Computed values

According to DFT (r2SCAN), SrLaVO4 (No. 65) has an enthalpy of formation of -3.21 eV/atom.

According to BEEF-vdW, Pb3Hg2Zn3S8 (No. 156) (remark: doubtful: it includes the strain energy of another functional's geometry) has an enthalpy of formation of -0.44 eV/atom.

According to DFT-LDA, ZrSiO4 (I41/amd) has an enthalpy of formation of -3.56 eV/atom. Measurements on it find a formation enthalpy of -2024 kJ/mol (298 K, NIST-JANAF thermochemical tables).

According to r²SCAN+rVV10, Bi2AsTe (No. 166) has an enthalpy of formation of -0.04 eV/atom.

At the DFT (r2SCAN) level, Li6CdGe3Te2Se4S4 (No. 5) shows an enthalpy of formation of -0.90 eV/atom.

According to hybrid DFT (HSE06), Ga2GeO5 (No. 2) has an enthalpy of formation of -1.85 eV/atom.

According to r²SCAN+rVV10, NaTaCl6 (sodium tantalum chloride) (No. 14) has an enthalpy of formation of -1.79 eV/atom. When NaTaCl6 (phase not stated) is measured, the formation enthalpy is -1288.6 kJ/mol (single crystal, 298 K).

At the r²SCAN+D3(BJ)-ATM level, SrPdO3 (C2/m) shows an enthalpy of formation of -1.64 eV/atom.